First-principles data

| Formula | Symmetry | Method | Remark | Result | measured |
|---|---|---|---|---|---|
| Sc₂CoCuSn₂ | P3m1, trigonal | r2SCAN meta-GGA | - | distance to the convex hull 41 meV/atom; cohesive energy 4.37 eV/atom; DOS at the Fermi level 0.46 per eV per atom; bare Sommerfeld coefficient 6.54 mJ/(mol K²); density 6.60 g/cc; ΔEf with SOC -0.501 eV/atom | - |
| BiCu₃O₆ | Cmmm, orthorhombic | r²SCAN, harmonic, at constant volume | - | molar heat capacity at constant volume at 298 K (harmonic, r²SCAN) 200 J/(mol K) | - |
| Zn₂AlO₂N | Cmc2₁, orthorhombic | r2SCAN meta-GGA | - | 50 K vibrational entropy 6.0 J/(mol K); 100 K vibrational entropy 25.2 J/(mol K); 200 K vibrational entropy 69.0 J/(mol K); 298 K vibrational entropy 107.4 J/(mol K); 600 K vibrational entropy 195.0 J/(mol K); 1000 K vibrational entropy 267.0 J/(mol K) | - |
| HfNi₂Si₂ | I4/mmm, tetragonal | PET-OMAD-S (machine-learned potential) | - | minimum optical phonon frequency ω_min at the Γ point (imaginary modes negative) 141.8 cm-1; mean linear thermal expansivity at 300 K 10.63 ppm/K; Grüneisen constant γ at 300 K 2.045; CP(T = 300 K) 111.10 J/(mol K); entropy at 298.15 K 134.30 J/(mol K) | - |
| AgGa₅Al₄ | C2/m, monoclinic | r2SCAN meta-GGA | - | distance to the convex hull 120 meV/atom; cohesive energy 3.03 eV/atom; DOS at the Fermi level 0.33 per eV per atom; bare Sommerfeld coefficient 7.8 mJ/(mol K²); density 5.15 g/cc | - |
| Y₄RhAl₃ | Pmm2, orthorhombic | r2SCAN meta-GGA | - | distance to the convex hull 57 meV/atom; cohesive energy 4.64 eV/atom; DOS at the Fermi level 0.74 per eV per atom; bare Sommerfeld coefficient 14.00 mJ/(mol K²); density 4.66 g/cc | - |
| CaLaGaO₄ | Pnma, orthorhombic | r2SCAN meta-GGA | - | average atomic volume at 300 K 15.61 Å³ per atom; ρ(300 K) 4.75 g/cc; bulk modulus without zero-point or thermal effects 114 GPa; volumetric elastic modulus at 0 K 112 GPa; volumetric elastic modulus at 300 K 111 GPa; Cp at 300 K 142.8 J/(mol K) | CaLaGaO4 (Pna21): volume 15.49 Å³/atom (diffraction) |
| glassy H₄₂Si₅₈ (1.839 g/cc) | - | r²SCAN+rVV10 | a learned potential made the glass | vibrational entropy (300 K) 1.82 k_B per atom; energy of zero-point motion 122 meV/atom | - |
| alpha-caesium chloride (CsCl) | - | r²SCAN+rVV10 | - | CV at 50 K 30.0 J/(mol K); CV at 100 K 43.0 J/(mol K); CV at 200 K 48.0 J/(mol K); CV at 298 K 49.0 J/(mol K); CV at 600 K 49.6 J/(mol K); CV at 1000 K 49.8 J/(mol K) | heat capacity 52.5 J/(mol K) (bcc, 298 K) |
| Ti₂ZnN MAX phase | - | r2SCAN meta-GGA | - | specific heat c at T = 300 K 0.479 J/g·K; electronic specific heat Cel 1.6 J/(mol K) | - |
| Zr₂Pt₂InSb | I4̄2d, tetragonal | r2SCAN meta-GGA | - | 50 K vibrational entropy 21.0 J/(mol K); 100 K vibrational entropy 73.8 J/(mol K); 200 K vibrational entropy 158.4 J/(mol K); 298 K vibrational entropy 214.2 J/(mol K); 600 K vibrational entropy 316.2 J/(mol K); 1000 K vibrational entropy 392.4 J/(mol K) | - |
| RbAgPdF5 | Imma | r2SCAN meta-GGA | - | distance to the convex hull 55 meV/atom; cohesive energy 3.34 eV/atom; DOS at the Fermi level 0.23 per eV per atom; bare Sommerfeld coefficient 4.32 mJ/(mol K²); density 4.82 g/cc | - |
| C₃H₅LiO₂ (lithium propanoate) | P2₁/c, monoclinic | r²SCAN+rVV10 | - | 50 K vibrational entropy 14 J/(mol K); 100 K vibrational entropy 41 J/(mol K); 200 K vibrational entropy 87 J/(mol K); 298 K vibrational entropy 126 J/(mol K); 600 K vibrational entropy 226 J/(mol K); 1000 K vibrational entropy 324 J/(mol K) | - |
| Al₂Si₂O₇ | C2/c, monoclinic | a learned potential, quasi-harmonic to first order, at constant pressure, on a structure that the potential relaxed and DFT didn't | - | constant-pressure heat capacity at 300 K from a machine-learning potential 165 J/(mol K) | - |
| amorphous Si57H26N17 at 2.243 g/cm³ | - | r²SCAN+rVV10 | a learned potential made the glass | vibrational entropy (300 K) 1.66 k_B per atom; energy of zero-point motion 116 meV/atom | - |
| LaTi₂Pt₂ | I4/mmm, tetragonal | r2SCAN meta-GGA | - | distance to the convex hull 36 meV/atom; cohesive energy 5.89 eV/atom; DOS at the Fermi level 0.81 per eV per atom; bare Sommerfeld coefficient 9.55 mJ/(mol K²); density 10.01 g/cc; ΔEf with SOC -0.962 eV/atom | - |
| BaIrGe₂ | Cmcm, orthorhombic | r2SCAN meta-GGA | - | distance to the convex hull 62 meV/atom; cohesive energy 4.84 eV/atom; DOS at the Fermi level 0.39 per eV per atom; bare Sommerfeld coefficient 3.68 mJ/(mol K²); density 8.60 g/cc; ΔEf with SOC -0.606 eV/atom | - |
| La₃NiPt₂Sn₃ | P6̄2m, hexagonal | r2SCAN meta-GGA | - | distance to the convex hull 0.0 meV/atom; cohesive energy 5.19 eV/atom; DOS at the Fermi level 0.32 per eV per atom; bare Sommerfeld coefficient 6.84 mJ/(mol K²); density 9.64 g/cc; ΔEf with SOC -1.002 eV/atom | - |
| SnPb₃ | Pm3̄m, cubic | DFT (PBEsol) | - | mean linear thermal expansivity at 300 K 23.40 ppm/K; Grüneisen constant γ at 300 K 2.430; CP(T = 300 K) 105.72 J/(mol K); entropy at 298.15 K 244.24 J/(mol K) | - |
| Ba₂YGaTe₅ | Cmc2₁, orthorhombic | r²SCAN+rVV10 | - | 50 K vibrational entropy 79.2 J/(mol K); 100 K vibrational entropy 188.1 J/(mol K); 200 K vibrational entropy 328.5 J/(mol K); 298 K vibrational entropy 414.9 J/(mol K); 600 K vibrational entropy 569.7 J/(mol K); 1000 K vibrational entropy 684.0 J/(mol K) | - |
| BaZnPb | P6₃/mmc, hexagonal | r2SCAN meta-GGA | - | distance to the convex hull 19 meV/atom; cohesive energy 2.66 eV/atom; DOS at the Fermi level 0.13 per eV per atom; bare Sommerfeld coefficient 0.96 mJ/(mol K²); density 6.87 g/cc; ΔEf with SOC -0.572 eV/atom | - |
| SrRuGa₃ | C2/m, monoclinic | r2SCAN meta-GGA | - | distance to the convex hull 10 meV/atom; cohesive energy 3.81 eV/atom; DOS at the Fermi level 0.07 per eV per atom; bare Sommerfeld coefficient 0.85 mJ/(mol K²); density 6.54 g/cc | - |
| Ba2Ag3Ge | Pmm2 | r2SCAN meta-GGA | - | distance to the convex hull 55 meV/atom; cohesive energy 3.11 eV/atom; DOS at the Fermi level 0.69 per eV per atom; bare Sommerfeld coefficient 9.78 mJ/(mol K²); density 6.29 g/cc | - |
| NbRu₂Zn | Immm, orthorhombic | PBEsol+DMFT | - | Sommerfeld parameter γ 9.544 mJ/(mol K²) | - |